{"formula": "ScAgAu₃(001) surface", "sg": "Cm", "case": "outermost layer half a plane of Au, subsurface Ag and, on the other side, outermost layer half a plane of Au, subsurface Au and Sc", "xc": "r²SCAN", "average surface energy [J m⁻²]": 1.29, "mean surface stress (f_xx + f_yy)/2 (tension positive) [N/m]": 1.1}
{"formula": "HfTiFe₂Ir₂Ga₂", "sg": "P4̄m2", "xc": "r²SCAN", "shear elastic modulus [GPa]": 121, "Young's modulus E [GPa]": 307, "Poisson ratio": 0.27, "crystal density [g/cm3]": 12.9, "incompressibility K [GPa]": 224, "universal anisotropy": 0.07}
{"formula": "RuNb4S8", "sg": "P63/mmc", "xc": "r²SCAN", "real permittivity ε′ at 633 nm": 11, "imaginary part of the dielectric constant at a wavelength of 633 nm": 5.8}
{"formula": "Ba₂IrO₄", "sg": "I4/mmm", "case": "-1% biaxial strain in the (001) plane", "observed": "Ba2IrO4 (I4/mmm): band gap 0.11 eV (film, 295 K, optical absorption edge)", "xc": "r2SCAN+SOC", "calculated band gap E_g [eV]": 0.00}
{"formula": "MnAu₂I₄", "sg": "I4̄2m", "xc": "HSE06", "calculated minimum direct band gap [eV]": 2.20, "calculated SOC-corrected band gap [eV]": 2.02}
{"formula": "Tb₂Pd₂Pb", "sg": "P4/mbm", "case": "neutral Tb vacancy defect (v_Tb), Tb-rich", "xc": "r²SCAN", "ΔE_f without atomic relaxation [eV]": 3.39, "ΔM_tot (excluding 4f moments) [Bohr magnetons]": 0.0}
{"formula": "ordered Ge₀.₂₅Si₀.₇₅", "sg": "P4̄m2", "case": "H interstitial defect (Hᵢ)", "xc": "r2SCAN with HSE06 band edges", "(-/+) transition level above the valence band [eV]": 0.58, "(-/+) transition level below the conduction band [eV]": 0.35}
{"formula": "Na₂BaGeTe₄", "sg": "I4̄2m", "xc": "r2SCAN with spin–orbit coupling", "energy separation of the spin-split valence bands [meV]": 5, "spin-splitting parameter α of the valence band [eV Å]": 0.21, "conduction-band spin splitting [meV]": 0.00}